Simulation summary

DFT (PBEsol) predicts that delafossite silver aluminum oxide (R-3m, no. 166) (remark: without LO-TO splitting) has a highest optical phonon frequency at Γ of 695 cm^-1. When it is measured, the highest zone-centre phonon is 711 cm⁻¹ (3-layer polytype, powder, Raman). r2SCAN meta-GGA gives cubic Y4C3 (I-43d, no. 220) (remark: without LO-TO splitting) a highest optical phonon frequency at Γ of 527 cm^-1. HSE06 hybrid DFT predicts that tetragonal ordered Cd0.5Zn0.5SiAs2 (I-4, no. 82) (-1% biaxial strain parallel to (100)) (remark: without LO-TO splitting) has a highest optical phonon frequency at Γ of 406 cm^-1. SevenNet-l3i5+D3(BJ) (machine-learned potential) gives tetragonal YInO2S (P4mm, no. 99) (remark: without LO-TO splitting) a highest optical phonon frequency at Γ of 504 cm^-1. DFT (PBEsol) predicts that tetragonal ordered SnSe0.5S0.5 (I41/amd, no. 141) (remark: without LO-TO splitting) has a highest optical phonon frequency at Γ of 168 cm^-1. PET-OMat-S (machine-learned potential) gives orthorhombic ScIr2AuB2 (Cmmm, no. 65) (remark: without LO-TO splitting) a highest optical phonon frequency at Γ of 627 cm^-1. BEEF-vdW gives hexagonal SnBeSe2 (P63mc, no. 186) (remark: without LO-TO splitting) a highest optical phonon frequency at Γ of 455 cm^-1. PET-OMAD-S (machine-learned potential) predicts that tetragonal ordered BeSe0.25Te0.75 (P-4m2, no. 115) (remark: without LO-TO splitting) has a highest optical phonon frequency at Γ of 558 cm^-1. PET-OMat-S+D3(BJ) (machine-learned potential) predicts that monoclinic C5H8F4N2O (C2/c, no. 15) (at a pressure of 0.5 GPa) (remark: without LO-TO splitting) has a highest optical phonon frequency at Γ of 3059 cm^-1. r2SCAN meta-GGA predicts that tetragonal Ba2CoZnN (P4/mmm, no. 123) (remark: without LO-TO splitting) has a highest optical phonon frequency at Γ of 771 cm^-1. MACE-MPA-0 (machine-learned potential) predicts that D022 NbAl3 (I4/mmm) (-0.8% biaxial strain in the (110) plane) (remark: without LO-TO splitting) has a highest optical phonon frequency at Γ of 383 cm^-1. r2SCAN meta-GGA predicts that cubic CeMgNi4 (F-43m, no. 216) (remark: without LO-TO splitting) has a highest optical phonon frequency at Γ of 308 cm^-1. r2SCAN+U gives monoclinic SrCoF5 (C2/c, no. 15) (remark: without LO-TO splitting) a highest optical phonon frequency at Γ of 597 cm^-1. r2SCAN+rVV10 predicts that monoclinic ordered CaSn0.5Ge0.5Te2 (P2/m, no. 10) (remark: has imaginary modes; without LO-TO splitting) has a highest optical phonon frequency at Γ of 197 cm^-1. r2SCAN meta-GGA predicts that monoclinic YScIn2N4 (C2/m, no. 12) (remark: without LO-TO splitting) has a highest optical phonon frequency at Γ of 595 cm^-1. HSE06 hybrid DFT gives cubic Nb6NiPt (Pm-3, no. 200) (remark: without LO-TO splitting) a highest optical phonon frequency at Γ of 316 cm^-1.